Calculated properties

When monoclinic Cs2 Rb1 S2 Se2 Ta1 (P2, no. 3) is calculated with r2SCAN, the formation energy is -1.43 eV/atom. When tetragonal ordered HfCoIrGa<sub>0.5</sub>Al<sub>0.5</sub> (P-4m2, no. 115) is calculated with r2SCAN (remark: metallic, and in good metals electrons carry most of the heat), the bulk over shear modulus is 2.33, the longitudinal sound speed is 4.81 km/s, the transverse sound speed is 2.51 km/s, the mean sound speed is 2.81 km/s, the Debye temperature is 341 K and the minimum lattice thermal conductivity is 0.91 W/(m K). We ran isotropic Eliashberg theory in r2SCAN on tetragonal Ba4 Nb4 O11 (P4/mmm, no. 123) and found that its superconducting temperature by isotropic Eliashberg theory in r2SCAN is 0.0 K. Experimentally, unstrained Si (4-layer polytype, P63/mmc) has a highest zone-centre phonon of 516 cm⁻¹ (powder, Raman at room temperature). We ran PET-OMAD-S (machine-learned potential) on hexagonal diamond Si (P6<sub>3</sub>/mmc, no. 194) (under biaxial strain of +2% in the (11-20) plane, other dimensions fixed) (remark: without LO-TO splitting) and found that its highest zone-center phonon is 483 cm-1. When monoclinic Ba2 O15 P5 Rb1 (Pc, no. 7) (r2SCAN-optimized structure) is calculated with r2SCAN with independent particles and HSE06's gap, where absorption reaches 1 per μm, the computed optical gap is 7.98 eV. When a neutral missing sulfur atom (5-fold site) in orthorhombic Ba1 Ca1 S3 Zn1 (Cmcm, no. 63) (relative to the pure elements, supercell of 36 atoms) is calculated with PBEsol, the formation energy is 3.25 eV. We ran PBEsol+D3 on CsNa2Au3Sb2 (R-3m) and found that its volume is 26.1 Å³/atom. When a calcium-for-yttrium substitution complexed with a nitrogen-for-oxygen substitution in bixbyite Y<sub>2</sub>O<sub>3</sub> is calculated with r2SCAN, the binding energy (positive if they attract) (Ca_Y(-1) + N_O(+4) → Ca_Y–N_O(+3)) is 1.71 eV, the binding energy (positive if they attract) (Ca_Y(-1) + N_O(+3) → Ca_Y–N_O(+2)) is 1.65 eV, the binding energy (positive if they attract) (Ca_Y(-1) + N_O(+2) → Ca_Y–N_O(+1)) is 0.82 eV, the binding energy (positive if they attract) (Ca_Y(-1) + N_O(0) → Ca_Y–N_O(-1)) is 0.01 eV and the binding energy (positive if they attract) (Ca_Y(-1) + N_O(-1) → Ca_Y–N_O(-2)) is -0.57 eV. When monoclinic Al2 Se3 (Cc, no. 9) is calculated with r2SCAN+rVV10 and r2SCAN, the elastic constant (C46) is -9.6 GPa. We ran PET-OMat-S (machine-learned potential) on rhombohedral La2 Mg1 O6 Ta1 (R-3, no. 148) and found that its lowest optical phonon at the zone centre (negative if imaginary) is 61.36 cm⁻¹. When CsEuBi (P4/nmm) is calculated with r2SCAN+rVV10, the bulk over shear modulus is 2.40, the longitudinal sound speed is 2.09 km/s, the transverse sound speed is 1.08 km/s, the mean sound speed is 1.21 km/s, the Debye temperature is 100 K and the minimum lattice thermal conductivity is 0.18 W/(m K). When tetragonal Fe1 Mn2 V3 (P4/mmm, no. 123) is calculated with r2SCAN, the mean spins with what they induce (Mn) is 2.78 μB and the mean spins with what they induce (Fe) is 2.42 μB. We ran r2SCAN and r2SCAN+rVV10 on trigonal P2 Pd3 S8 (P-3m1, no. 164) and found that its electronic permittivity is 6.45, its ionic permittivity is 0.82, its refractive index is 2.54, its birefringence is 0.051, its reflectance below the gap is 0.189 and its electronic polarisability is 45.7 Å³ per formula unit. When tetragonal Al1 Fe2 Ga2 N5 (I-4m2, no. 119) is calculated with r2SCAN, the shear modulus is 90 GPa and the Young's modulus is 234 GPa. When monoclinic Al1 In2 Sr2 (C2/m, no. 12) is calculated with r2SCAN, the permittivity at 633 nm (ε1) is 1.8 and the permittivity at 633 nm (ε2) is 21. We ran r2SCAN on orthorhombic Au1 Ca1 Sr1 (Pnma, no. 62) and found that its colour CIELAB (L*) is 87, its colour CIELAB (a*) is -1, its colour CIELAB (b*) is 3 and its colour CIELAB (C*) is 3.